{"formula": "Ga3AlN3P", "sg": "R3m", "case": "-1% isotropic strain within the (0001) plane", "xc": "SevenNet-l3i5+D3(BJ) (machine-learned potential)", "volume [Å³ per atom]": 13}
{"formula": "La2CrIr3As4", "sg": "P-4m2", "xc": "DFT-r2SCAN", "volume [Å³ per atom]": 19}
{"formula": "TiPtRu2", "sg": "P4/mmm", "xc": "DFT-r2SCAN", "volume [Å³ per atom]": 14}
{"formula": "ZrMo2CrN4", "sg": "P3m1", "xc": "DFT-PBEsol", "volume [Å³ per atom]": 10}
{"formula": "TlUOsO6", "sg": "Imma", "xc": "DFT-r2SCAN", "volume [Å³ per atom]": 17}
{"formula": "BaPt4Ga2", "sg": "P4_2/mnm", "xc": "DFT-r2SCAN", "volume [Å³ per atom]": 18}
{"formula": "CaPdAuGe", "sg": "P4/nmm", "xc": "DFT-r2SCAN", "volume [Å³ per atom]": 20}
{"formula": "TaNb8", "sg": "Immm", "xc": "PET-MAD-S 1.6 (machine-learned potential)", "volume [Å³ per atom]": 18}
{"formula": "Rb2CaNpO6", "sg": "Fm-3m", "xc": "DFT-r2SCAN", "volume [Å³ per atom]": 16}
{"formula": "CaBi2O4", "sg": "R-3m", "xc": "r2SCAN+rVV10", "volume [Å³ per atom]": 18}
{"formula": "MoTe", "sg": "P63/m", "xc": "r2SCAN+rVV10", "volume [Å³ per atom]": 27}
{"formula": "Au12In5Si2", "sg": "C2/m", "xc": "DFT-r2SCAN", "volume [Å³ per atom]": 19}
{"formula": "K3La3S3Te2Se", "sg": "Cm", "xc": "DFT-r2SCAN", "volume [Å³ per atom]": 33}
{"formula": "Ti8Ir", "sg": "I4/mmm", "case": "under 4 GPa pressure", "xc": "PET-MAD-S 1.6 (machine-learned potential)", "volume [Å³ per atom]": 16}
{"formula": "VAu2", "sg": "Cmcm", "xc": "r2SCAN+D3", "volume [Å³ per atom]": 16, "lab value": "volume = 15.93 Å³/atom (diffraction)"}
{"formula": "Ti6VSn", "sg": "Amm2", "xc": "DFT-r2SCAN", "volume [Å³ per atom]": 18}
{"formula": "Y7RhZr8N16", "sg": "P-1", "xc": "DFT-PBEsol", "volume [Å³ per atom]": 13}
{"formula": "C18H16N2", "sg": "P-1", "xc": "r2SCAN+rVV10", "volume [Å³ per atom]": 9}
{"formula": "NaBS2", "sg": "R-3c", "xc": "DFT-r2SCAN", "volume [Å³ per atom]": 20, "lab value": "volume = 20.65 Å³/atom (diffraction)"}
{"formula": "MgPt3", "sg": "Fmmm", "xc": "vdW-DF2", "volume [Å³ per atom]": 17, "lab value": "MgPt3 (P4/mmm): volume = 14.00 Å³/atom (diffraction)"}
{"formula": "AcReN2H", "sg": "P4/mmm", "xc": "DFT-r2SCAN", "volume [Å³ per atom]": 12}
{"formula": "Y3CuGe3", "sg": "C2/m", "xc": "DFT-r2SCAN", "volume [Å³ per atom]": 21}
{"formula": "Mn5Co6Ga", "sg": "Cmmm", "xc": "DFT-r2SCAN", "volume [Å³ per atom]": 11}
{"formula": "CoRh3Te4Br4", "sg": "R3m", "xc": "rVV10", "volume [Å³ per atom]": 26}
{"formula": "MgCdSe2", "sg": "P-4m2", "case": "-2.4% isotropic strain within the (001) plane", "xc": "DFT-r2SCAN", "volume [Å³ per atom]": 27}
{"formula": "CuFe4Pd2Ni", "sg": "P4/mmm", "xc": "DFT-PBEsol", "volume [Å³ per atom]": 12}
{"formula": "TiTaReAu", "sg": "P4/nmm", "xc": "DFT-PBEsol", "volume [Å³ per atom]": 16}
{"formula": "CdBi4", "sg": "P2_1/c", "xc": "DFT-r2SCAN", "volume [Å³ per atom]": 36}
{"formula": "InGaAl2P4", "sg": "P-4m2", "xc": "DFT-PBEsol", "volume [Å³ per atom]": 21}
{"formula": "TeSe3O9", "sg": "Cc", "xc": "DFT-r2SCAN", "volume [Å³ per atom]": 15}
{"formula": "SrAg4In8", "sg": "I4/mmm", "xc": "DFT-r2SCAN", "volume [Å³ per atom]": 23}
{"formula": "CrSe2", "sg": "P-3m1", "xc": "r2SCAN+rVV10", "volume [Å³ per atom]": 20}